Simulation summary

We ran r2SCAN on YPdCuZn [R3m] and found that its distance to the convex hull is 78 meV per atom, its cohesive energy per atom is 3.91 eV per atom, its density of states at the Fermi energy is 0.51 per eV per atom, its unenhanced Sommerfeld coefficient γ is 4.80 mJ/(mol K²) and its theoretical density is 7.45 g/cm^3. We ran r2SCAN on Ti4Rh3Pd [Pmma, orthorhombic] and found that its distance to the convex hull is 40 meV per atom, its cohesive energy per atom is 5.61 eV per atom, its density of states at the Fermi energy is 0.81 per eV per atom, its unenhanced Sommerfeld coefficient γ is 15.20 mJ/(mol K²) and its theoretical density is 8.42 g/cm^3. We ran r²SCAN+rVV10, harmonic on NdCoSi [P4/nmm, tetragonal] and found that its upper-to-lower edge frequency ratio of the lowest phonon band gap (r2SCAN, 1 if no gap) is 1.2, its zero-point energy (r2SCAN) is 42.5 meV per atom and its r²SCAN-calculated S_vib at 298 K is 83.1 J/(mol K). When ScPt2In2 [P-3m1] is calculated with r²SCAN, harmonic, the upper-to-lower edge frequency ratio of the lowest phonon band gap (r2SCAN, 1 if no gap) is 1.11, the zero-point energy (r2SCAN) is 23.8 meV per atom and the r²SCAN-calculated S_vib at 298 K is 200.0 J/(mol K). We ran r2SCAN on GdPd3As2 [C2/m, monoclinic] and found that its distance to the convex hull is 0.0 meV per atom, its cohesive energy per atom is 4.52 eV per atom, its density of states at the Fermi energy is 0.43 per eV per atom, its unenhanced Sommerfeld coefficient γ is 6.00 mJ/(mol K²) and its theoretical density is 9.69 g/cm^3. We ran r2SCAN on TaMo2Si6 [C222, orthorhombic] and found that its distance to the convex hull is 39 meV per atom, its cohesive energy per atom is 5.68 eV per atom, its density of states at the Fermi energy is 0.25 per eV per atom, its unenhanced Sommerfeld coefficient γ is 5.40 mJ/(mol K²), its theoretical density is 7.31 g/cm^3 and its ΔH_f (incl. SOC) is -0.426 eV per atom. When CuSbSe [P213, cubic] is calculated with r2SCAN, the distance to the convex hull is 85 meV per atom, the cohesive energy per atom is 3.07 eV per atom, the density of states at the Fermi energy is 0.53 per eV per atom, the unenhanced Sommerfeld coefficient γ is 3.72 mJ/(mol K²), the theoretical density is 7.01 g/cm^3 and the ΔH_f (incl. SOC) is -0.082 eV per atom. When W3Ti [P4/mmm, tetragonal] is calculated with PET-OMAD-S (machine-learned potential), the lowest zone-center optical phonon frequency (negative if imaginary) is 134.0 cm-1, the direction-averaged CLTE at 300 K is 5.811 ppm/°C, the Grüneisen parameter at 300 K is 1.677, the C_P(T = 300 K) is 94.56 J/(mol K) and the absolute entropy at 298.15 K is 129.36 J/(mol K). When Zr3NbCo8 [R3m, rhombohedral] is calculated with r2SCAN, the distance to the convex hull is 58 meV per atom, the cohesive energy per atom is 5.27 eV per atom, the density of states at the Fermi energy is 0.78 per eV per atom, the unenhanced Sommerfeld coefficient γ is 22.1 mJ/(mol K²) and the theoretical density is 8.46 g/cm^3. We ran r²SCAN+rVV10 on GeAsSe [C2/m, monoclinic] and found that its vibrational contribution to the entropy at 50 K is 15.6 J/(mol K), its vibrational contribution to the entropy at 100 K is 40.5 J/(mol K), its vibrational contribution to the entropy at 200 K is 80.1 J/(mol K), its vibrational contribution to the entropy at 298 K is 107.4 J/(mol K), its vibrational contribution to the entropy at 600 K is 157.8 J/(mol K) and its vibrational contribution to the entropy at 1000 K is 195.6 J/(mol K). We ran PBEsol+DMFT on CsCl-type CoSi [Pm-3m] (-2.25% biaxial strain in the (001) plane) and found that its γ_el is 8.422 mJ/(mol K²). Measurements on CoSi (P213) find a Sommerfeld coefficient of 1 mJ/(mol K²) (at a low temperature, from the heat capacity, on a single crystal). We ran r2SCAN on Ba2Au3ZnGe4 [P-4m2, tetragonal] and found that its distance to the convex hull is 20 meV per atom, its cohesive energy per atom is 3.65 eV per atom, its density of states at the Fermi energy is 0.38 per eV per atom, its unenhanced Sommerfeld coefficient γ is 8.9 mJ/(mol K²), its theoretical density is 9.02 g/cm^3 and its ΔH_f (incl. SOC) is -0.528 eV per atom.